First-principles data

monoclinic Li₁₁Ir₇Pt₄Ga₂₂ (C2/m) | r²SCAN | volume 13.9 Å³ per atom
tetragonal iron(II) oxide (P4/nmm) | GGA-PBE | volume 9.8 Å³ per atom; vs experiment: FeO (R-3m): volume 10.05 Å³/atom (10 K, diffraction)
TiMoTe (P4/nmm) | r²SCAN+D4 | volume 20.1 Å³ per atom
OsSe2 (Pa-3) | GGA-PBE | volume 18.1 Å³ per atom; vs experiment: volume 17.52 Å³/atom (diffraction)
AlSbI6 (C2/m) | r²SCAN+D4 | volume 43.8 Å³ per atom; vs experiment: volume 43.04 Å³/atom (diffraction)
monoclinic BaMnRuH₆ (Cc) | r²SCAN | volume 11.5 Å³ per atom
tetragonal Ho₂RhCu₂ (P4/mbm) | r²SCAN | volume 18.5 Å³ per atom
monoclinic Na₂(NO₂)(NO₃) (C2) | r²SCAN | volume 12.4 Å³ per atom
orthorhombic Pt₃Ga (Imma) | GGA-PBE | volume 15.3 Å³ per atom; vs experiment: Pt3Ga (P4/mbm): volume 14.76 Å³/atom (diffraction)
orthorhombic Sc₂MgCu₂ (Cmmm) | r²SCAN | volume 18.6 Å³ per atom
orthorhombic Er₃Ni₂Al₂Si₂ (Amm2) | r²SCAN | volume 17.6 Å³ per atom
tetragonal WMoC (I4̄m2) | GGA-PBE | volume 12.4 Å³ per atom
HfAl7 (P4/mmm) | r²SCAN+rVV10 | volume 16.4 Å³ per atom
rhombohedral CsNaO (R3̄m) | rev-vdW-DF2 | volume 23.4 Å³ per atom
orthorhombic cerium(IV) silicate (Cmcm) | r²SCAN+rVV10 | volume 12.5 Å³ per atom; vs experiment: CeSiO4 (I41/amd): volume 12.49 Å³/atom (diffraction)
L10 PtZn (P4/mmm) | LDA | volume 13.5 Å³ per atom; vs experiment: volume 14.40 Å³/atom (diffraction)